1. Nb2AlN [P63/mmc], +2.4% biaxial strain in the (10-10) plane, other dimensions held: PBEsol+D3(BJ)-ATM density of states within about 0.2 eV of the Fermi level 0.303 states/eV per atom
2. BaZnSnS4 [Fdd2, No. 43]: r2SCAN and r2SCAN+rVV10 electronic permittivity 4.92, ionic permittivity 3.61, refractive index 2.22, birefringence 0.214, reflectance below the gap 0.143, electronic polarisability 25.1 Å³ per formula unit
3. W2MoNiB3 [Cmcm, No. 63]: r2SCAN meta-GGA absorption of a small sphere in water (400 to 700 nm) 12 μm²/μm³, absorption of a small sphere in water (700 to 1350 nm) 4.2 μm²/μm³
4. Bi2Te2.667Se0.333 [R-3m, No. 166], substitutionally disordered alloy: HSE06 hybrid DFT calculated band gap 0.8 eV
5. Cu2SiS2Te [Imm2, No. 44], at 12 gigapascals: HSEsol calculated band gap 1.5 eV
6. BiBO3 (bismuth orthoborate) [Pna2_1, No. 33]: r2SCAN meta-GGA volume 13 Å³/atom; vs observed: BiBO3 (P21/c): volume = 13.07 Å³/atom (diffraction)
7. RbCuTe3 [C2/c, No. 15], Cd-on-Cu substitution, site fraction 1/6: r2SCAN+SOC (remark: doubtful: it includes the strain energy of another functional's geometry) substitution energy -0.5 eV
8. Ba2Cu3VS6 [C2/c]: r2SCAN shifted to the HSE06 gap refractive index at long wavelengths 2.76, electronic permittivity 7.62, refractive index at 589 nm 3.21, birefringence at long wavelengths 0.222, birefringence at 589 nm 0.357, onset of direct absorption at 1 per μm 1.72 eV
9. CuMg2InS4 [I-42m], Sn on In's site: HSE06 hybrid DFT transition level above valence band (+1/0) 1.75 eV, transition level below conduction band (+1/0) 0.66 eV, transition level above valence band (0/-1) 2.03 eV, transition level below conduction band (0/-1) 0.37 eV
10. Sn2S3 (ditin trisulfide) [P-3m1, No. 164]: the Boltzmann equation for a metal (r2SCAN, scaled by Ziman's formula, with PBEsol's spin-orbit correction) phonon-limited resistivity at 77 K by Ziman's formula in r2SCAN, with any correction for spin-orbit coupling 33.46 μΩ cm
11. Ba2As6O11 [P1, No. 1], mobile holes (h⁺): r2SCAN+SOC (remark: The holes are so heavy that they may hop rather than move in bands, which the calculation assumes) Seebeck coefficient at 300 K (doping 1e+18 per cm³) 678 μV/K, Seebeck coefficient at 300 K (doping 1e+19 per cm³) 480 μV/K, Seebeck coefficient at 300 K (doping 1e+20 per cm³) 284 μV/K, Seebeck coefficient at 300 K (doping 1e+21 per cm³) 96 μV/K
12. SrNi5As3 [Cmcm, No. 63]: r2SCAN meta-GGA shear modulus 57 GPa, Young's modulus 149 GPa
13. Ge2OBr2 [C2/m]: r2SCAN+rVV10 nearest neighbours (Ge–O) 1.91 Å, nearest neighbours (Ge–Br) 2.55 Å
14. Ti2VSn [Ama2]: HSE06 hybrid DFT calculated band gap 0.0 eV
15. ScZn2BiO6 [R3, No. 146]: r2SCAN50 (remark: doubtful) calculated widest gap near the Fermi level 6.205 eV
16. tetragonal ZnSnP2(100) on cubic Ge(100), fit 2: r2SCAN+rVV10 work of separation 1.35 J/m², shortest distance across 2.38 Å, interface dipole 0.21 eV